First-principles data

When Na6FeF8 [Immm] is calculated with r²SCAN+U, the volume per atom is 13 Å³/atom. We ran r²SCAN+rVV10 on La4Sb2Te [I-42d, tetragonal] and found that its volume per atom is 32 Å³/atom. We ran mBEEF on the Ta-Mo-Ir compound Ta2MoIr [Fm-3m, cubic] and found that its volume per atom is 16 Å³/atom. When La2Zn2Sn [Immm] is calculated with HISS+SOC, the volume per atom is 26 Å³/atom. We ran HSE06 hybrid DFT on the silver cadmium gallium selenide AgCd2GaSe4 [Fmm2, orthorhombic] and found that its volume per atom is 27 Å³/atom. When Hf4SiN3 [P6_3/mmc, hexagonal] is calculated with r2SCAN meta-GGA, the volume per atom is 13 Å³/atom. We ran r2SCAN meta-GGA on the sodium scandium selenide NaSc2Se3 [P-3m1, trigonal] and found that its volume per atom is 22 Å³/atom. We ran r2SCAN meta-GGA on the Mg-Zr-Zn compound MgZr6Zn2 [C2/m, monoclinic] and found that its volume per atom is 21 Å³/atom. We ran HSE06+D3 on B2Cl3I3 [P-6] (at 0.5 GPa) and found that its volume per atom is 35 Å³/atom. When Ag2CdI4 [I-42m] is calculated with r²SCAN+rVV10, the volume per atom is 37 Å³/atom. When the Sr-Au-Sn compound Sr3Au4Sn4 [Immm, orthorhombic] is calculated with r2SCAN meta-GGA, the volume per atom is 27 Å³/atom. We ran PET-OMat-S (machine-learned potential) on the yttrium silver tin sulfide YAgSn2S4 [P2/m, monoclinic] (ε_[001] = -2%, uniaxial) and found that its volume per atom is 23 Å³/atom. When the nickel niobium sulfide Ni2Nb9S6 [P-62m, hexagonal] is calculated with r2SCAN meta-GGA, the volume per atom is 18 Å³/atom. When HgTe [F-43m] (+1% biaxial strain in the (110) plane) is calculated with r²SCAN+D3(BJ)+SOC, the volume per atom is 35 Å³/atom. As measured, unstrained HgTe (F-43m) has a volume of 33.50 Å³/atom (diffraction). We ran r²SCAN+rVV10 on S2Cl2 [Fdd2, orthorhombic] and found that its volume per atom is 26 Å³/atom. When the tantalum vanadium molybdenum phosphide TaVMoP3 [Cm, monoclinic] is calculated with r2SCAN meta-GGA, the volume per atom is 15 Å³/atom. When ordered CdSe0.75Te0.25 [R3m, rhombohedral] is calculated with Stillinger-Weber (force field), the volume per atom is 29 Å³/atom. We ran DFT (PBEsol) on the Ru-Ir compound Ru3Ir [Pmm2, orthorhombic] and found that its volume per atom is 13 Å³/atom. When BaCaGdSbO6 [C2/c, monoclinic] is calculated with r2SCAN meta-GGA, the volume per atom is 14 Å³/atom. When the La-Zr-Al compound LaZrAl4 [F-43m, cubic] is calculated with r2SCAN meta-GGA, the volume per atom is 20 Å³/atom. We ran DFT (PBEsol) on the W-Ru-Al compound WRu4Al3 [I4/mmm, tetragonal] (ε_[100] = -2.25%, uniaxial) and found that its volume per atom is 13 Å³/atom. We ran r2SCAN meta-GGA on the indium gallium aluminum oxide In2GaAlO6 [Cm, monoclinic] (+1% isotropic strain within the (010) plane) and found that its volume per atom is 12 Å³/atom. We ran r²SCAN+rVV10 on the rubidium lanthanum uranium telluride Rb3La3UTe8 [R-3m, rhombohedral] and found that its volume per atom is 42 Å³/atom. When the calcium cobalt fluoride CaCoF5 [Cm, monoclinic] is calculated with r²SCAN+U, the volume per atom is 13 Å³/atom.